Calculated properties

| crystal | space group | case | experimental value | theory | result |
|---|---|---|---|---|---|
| barium hafnium vanadium oxide (Ba3Hf2VO9) | C2/m, no. 12 | - | - | r²SCAN+U | maximum sphere-projected spin moment 0.79 μ_B |
| Ge1 Ir1 P1 | Pmn21, no. 31 | 300 K | - | r²SCAN | intragranular κ_lat along the a axis (grain size 100 nm) 16 W/(m K); lattice contribution to the thermal conductivity along b within one grain of size 100 nm 12 W/(m K); κL along c in a single 100 nm grain 13 W/(m K) |
| sulphur | P3121, no. 152 | spin polarisation off | S (Fddd): volume = 25.76 Å³/atom (298 K, diffraction) | r²SCAN+rVV10 | mean atomic volume 24.8 Å³ per atom |
| HfSiTe | P4/nmm | - | - | r²SCAN+rVV10 | main component Vzz of the EFG tensor at Te -2.16 ×10²¹ V/m²; ηQ(Te) 0.00 |